Simulation summary

Q: What does r²SCAN give for CaPd4Zn2In (R-3m)?
A: The energy above the convex hull is 110 meV atom⁻¹, the cohesive energy (E_coh) is 3.53 eV per atom, the density of states at the Fermi level is 0.42 per eV per atom, the Sommerfeld parameter γ from the bare DOS at EF is 7.92 mJ/(mol K²) and the density ρ is 8.96 g/cm^3.

Q: What does r²SCAN give for Pr7Pt3 (P63mc) (remark: 4f levels left out)?
A: The energy above the convex hull is 0.0 meV atom⁻¹, the density of states at the Fermi level is 1.04 per eV per atom, the Sommerfeld parameter γ from the bare DOS at EF is 24.6 mJ/(mol K²), the density ρ is 8.77 g/cm^3 and the ΔEf with SOC is -0.782 eV per atom.

Q: What does r²SCAN give for Hf2Pt3 (I4/mmm)?
A: The energy above the convex hull is 15 meV atom⁻¹, the cohesive energy (E_coh) is 7.14 eV per atom, the density of states at the Fermi level is 0.40 per eV per atom, the Sommerfeld parameter γ from the bare DOS at EF is 4.75 mJ/(mol K²), the density ρ is 17.76 g/cm^3 and the ΔEf with SOC is -1.160 eV per atom.

Q: What does r²SCAN give for delafossite AgAlO2 (R-3m)?
A: The mean atomic volume Vat (T = 300 K) is 11.14 Å^3/atom, the mass density at 300 K is 6.22 g/cm^3, the B_static is 172 GPa, the bulk modulus K at T = 0 K is 167 GPa, the bulk modulus K at T = 300 K is 165 GPa and the heat capacity Cp at 300 K is 74.0 J/(mol K).
In the lab, AgAlO2 (P63/mmc) shows a volume of 11.09 Å³/atom (diffraction).

Q: What does r²SCAN give for LiMoO4Rb (Cc)?
A: The vibrational contribution to the entropy at 50 K is 28.7 J/(mol K), the vibrational contribution to the entropy at 100 K is 68.6 J/(mol K), the vibrational contribution to the entropy at 200 K is 132.3 J/(mol K), the vibrational contribution to the entropy at 298 K is 181.3 J/(mol K), the vibrational contribution to the entropy at 600 K is 284.2 J/(mol K) and the vibrational contribution to the entropy at 1000 K is 368.9 J/(mol K).

Task: estimate the r²SCAN result for HfN2Sr (P4/nmm).
Answer: vibrational contribution to the entropy at 50 K 9.6 J/(mol K), vibrational contribution to the entropy at 100 K 32.0 J/(mol K), vibrational contribution to the entropy at 200 K 71.2 J/(mol K), vibrational contribution to the entropy at 298 K 100.8 J/(mol K), vibrational contribution to the entropy at 600 K 162.8 J/(mol K) and vibrational contribution to the entropy at 1000 K 211.6 J/(mol K)

Q: What does r²SCAN give for As4Ca3Ni2Rh2 (P-3m1)?
A: The energy above the convex hull is 29 meV atom⁻¹, the cohesive energy (E_coh) is 4.32 eV per atom, the density of states at the Fermi level is 0.64 per eV per atom, the Sommerfeld parameter γ from the bare DOS at EF is 16.6 mJ/(mol K²) and the density ρ is 5.80 g/cm^3.

Q: What does PBEsol + SOC give for AsPtSr (P63/mmc)?
A: The superconducting energy gap is 0.50 meV, the spread in the pairing gap Δ is 43 %, the λL is 56 nm, the ξ is 130 nm, the renormalized Sommerfeld coefficient γ0(1 + λep) is 7.7 mJ/(K² mol of formula units) and the N(EF) for both spins is 0.63 per eV per atom.
Experimentally, it has a Sommerfeld coefficient of 7.32 mJ/(mol K²).